1. Mn5S6 (P-31c, no. 163): r2SCAN meta-GGA volume 17.7 Å³/atom
2. V3ZnO7 (Pnma, no. 62): r2SCAN+U volume 12.2 Å³/atom
3. Ba2Li4GeSi (Pmm2, no. 25): r2SCAN meta-GGA volume 24.9 Å³/atom
4. ZnFr2F5 (P4/mmm, no. 123): TM volume 21.9 Å³/atom
5. HfVAl2 (P4/mmm): r2SCAN meta-GGA volume 16.6 Å³/atom
6. Ga2Au5Ag (Immm, no. 71): r2SCAN meta-GGA volume 17.4 Å³/atom
7. Pd4Sc3Y (P4/mmm, no. 123): SevenNet-0 (machine-learned potential) volume 19.2 Å³/atom
8. SnSe2 (P-3m1, no. 164): HSE06 hybrid DFT volume 29.3 Å³/atom; vs expt.: volume 25.74 Å³/atom (diffraction)